DFT-PBEsol gives MgTe (magnesium telluride) (#36) a shear modulus (Hill average) of 11.14 GPa, a Young's modulus (Hill average) of 30.33 GPa, a highest zone-centre vibration of the computed cell of 275.6 cm⁻¹, a Poisson's ratio (Hill average) of 0.361, a longitudinal speed of sound in a polycrystal of 3.688 km/s and a transverse speed of sound in a polycrystal of 1.718 km/s.

DFT (r2SCAN) predicts that K2NbCl6 (potassium hexachloroniobate(IV)) (#14) has a theoretical least direct gap of 0.51 eV.

PBE+D3(BJ) gives HfPt2Te6 (hafnium platinum telluride) (#12) (remark: without LO-TO splitting) a top optical phonon of 175 cm⁻¹.

DFT-PBE gives CuTa2WS6 (copper tantalum tungsten sulfide) (#9) a density of 7.14 g/cm³, an energy above competing phases of -1 meV/atom, a cohesive energy of 5.57 eV/atom and a states at Fermi level of 0.31 per eV per atom.

DFT (r2SCAN) gives Ag2Se (disilver selenide) (#15) a volume of 20 Å³ per atom. Experiment gives Ag2Se (P212121) a volume of 19.80 Å³/atom (diffraction).

DFT-PBEsol gives AsB2N (#115) (at 3 GPa) a lowest optical phonon at the zone centre (negative if imaginary) of 304.4 cm⁻¹.

DFT (r2SCAN) predicts that BaCu2Mn2S4 (barium copper manganese sulfide) (#10) has a density of 4.22 g/cm³, an energy above competing phases of 9 meV/atom and a cohesive energy of 4.24 eV/atom.

PET-OMAD-S (machine-learned potential) gives fcc technetium a bulk modulus of 266 GPa. Experiment gives Tc (hcp, P63/mmc) a bulk modulus of 281 GPa (polycrystal, 298 K).